DFT-PBE predicts that a (010) film of MgZn2O3 (about 15 Å thick ({110} on the underlying cubic axes), with Co for the outermost Zn) has a mean nearest-neighbour distance of 1.946 angstrom, a distance between the outermost atomic planes of 12.94 angstrom and a substituent–host nearest-neighbor distance in the film of 1.822 angstrom. r2SCAN+rVV10 predicts that rhombohedral Zr3O (R-3c) has a formation energy per atom of -1.6 eV per atom. DFT-r2SCAN gives tetragonal CaY5Cu2Zn2 (P4/mmm) a total magnetic moment per atom of 0.1 μB per atom. DFT-r2SCAN predicts that a (0001)-oriented surface of rhombohedral LiDySe2 (R-3m) (remark: 4f levels left out) has a surface ionization energy of 4.7 eV. SevenNet-0 (machine-learned potential) predicts that rhombohedral In4P2AsSb (R3m) has a bulk modulus B_0 of 42 GPa. DFT-r2SCAN predicts that tetragonal BaAg2Sb2 (P4/nmm) has a formation energy per atom of -0.6 eV per atom. DFT-HSE06 gives Cs3Sc2Br9 (P63/mmc) a calculated direct band gap of 4.16 eV. TPSS predicts that HgF2 (Fm-3m) has an effective mass of electrons of 0.30 m_0. In experiments on AgNO2 (Imm2), the volume is 14.10 Å³/atom (diffraction). r2SCAN+rVV10 gives orthorhombic silver nitrite (Imm2) a volume per atom of 13 Å^3/atom. DFT-PBEsol predicts that tetragonal LaIrSi3 (I4mm) ((001) plane strained biaxially by +2%) has a room-temperature resistivity of 28 μΩ·cm. r2SCAN+rVV10 predicts that BaCuBi (P63/mmc) has a ρ of 7.50 g/cm³, an energy relative to competing phases of 62 meV per atom, an E_coh of 3.64 eV per atom and a N(E_F) of 0.04 per eV per atom. DFT-r2SCAN predicts that LaMg (Fd-3m) has a ρ of 4.49 g/cm³, an energy relative to competing phases of 182 meV per atom, an E_coh of 2.76 eV per atom and a N(E_F) of 1.06 per eV per atom. a hybrid's calculation of manganese's light (HSE06 ΔSCF on r2SCAN+U's structure, scaled to measurement) gives langbeinite-type K2Mg2Be3F12 an emission energy E_em of Mn²⁺ of 2.20 eV. DFT-PBE predicts that orthorhombic BaEr2NiO5 (Immm) (remark: 4f levels left out) has a calculated direct band gap of 0.97 eV. DFT-PBE gives rhombohedral Gd2Pt17 (R-3m) a total magnetic moment per atom of 0.0 μB per atom. PBE+D3(BJ) predicts that I substituting for Se (3-fold site) in orthorhombic Sb2Se3 (Pnma) (1 in 24) has a ΔE_sub of 0.2 eV. DFT-PBEsol predicts that tetragonal AlIn2N2P (I-4m2) has a formation energy per atom of -0.3 eV per atom. DFT-r2SCAN gives hexagonal OsIrZn2 (P6_3/mmc) a ρ of 15.34 g/cm³, an E_coh of 4.53 eV per atom and a N(E_F) of 0.44 per eV per atom. DFT-PBE predicts that orthorhombic Pt4CuAl3 (Cmmm) has a formation energy per atom of -0.9 eV per atom. PET-OMAD-S (machine-learned potential) predicts that hexagonal magnesium sulfide (P6_3mc) has an elastic modulus C44 of 15.33 GPa, a Hill-averaged Poisson ratio of 0.364, a polycrystalline longitudinal sound velocity of 6.121 km/s, a shear sound speed (polycrystalline) of 2.830 km/s and a Debye temperature derived from elastic moduli of 336.0 K. DFT-PBE predicts that orthorhombic Ta2Nb3C5 (Immm) has a mean density of states in a window of roughly ±0.2 eV centred on E_F of 0.344 states/eV per atom. DFT-HSE06 predicts that tetragonal YAgS2 (I4_1/amd) has a formation energy per atom of -1.5 eV per atom. DFT-PBEsol predicts that MgGeN2 (R3m) (+1.5% biaxial strain in the (0001) plane, other dimensions held) (remark: doubtful) has a shortest Ge–neighbor distance in the first coordination shell of 1.766 angstrom and a longest center-to-vertex distance in the Ge coordination polyhedron of 1.766 angstrom. DFT-HSE06 predicts that a neutral S-on-Se antisite defect in a sheet of Ga2SeS (48-atom supercell) has a conduction band minimum below the vacuum level of 3.4 eV. DFT-r2SCAN predicts that trigonal AlTiTaO6 (P312) has a ρ of 6.46 g/cm³, an energy relative to competing phases of 52 meV per atom and an E_coh of 6.89 eV per atom. r2SCAN+rVV10 predicts that orthorhombic K2NaInAs2 (Ibam) has a formation energy per atom of -0.7 eV per atom. an independent-particle absorption spectrum (r2SCAN, shifted to HSE06's gap) predicts that trigonal BaLa2ThO6 (P-3m1) (gap: HSE06, wavelength: 589, thickness: 500) has a calculated offset of the absorption edge above E_g of 0.13 eV, a variation of the optical absorption onset with polarisation of 0.16 eV, a linear absorption coefficient at a wavelength of 589 nm of 0.00 per μm, a maximum theoretical power conversion efficiency (PCE) of a solar absorber layer 500 nm thick of 0.0 %, a n at 589 nm of 2.05 and a refractive-index anisotropy at 589 nm of 0.007. DFT-PBEsol predicts that V3Co (Pm-3n) has a ρ of 7.27 g/cm³ and a N(E_F) of 0.60 per eV per atom. Experimentally, unstrained Li2S (Fm-3m) has a highest zone-centre phonon of 373 cm⁻¹ (powder, Raman spectroscopy). PET-MAD-S 1.6 (machine-learned potential) predicts that antifluorite lithium sulfide (+3% (110) biaxial strain, out-of-plane dimension fixed) (remark: without LO-TO splitting) has an ω_max(Γ) of 357 cm⁻¹. DFT-r2SCAN predicts that Ba2Sr2As2O (I4/mmm) has a volume per atom of 30 Å^3/atom. DFT-PBE gives hexagonal ErRuSn (P-62m) a formation energy per atom of -0.5 eV per atom. DFT-PBE gives rhombohedral NpOsZn (R3m) a total magnetic moment per atom of 0.0 μB per atom.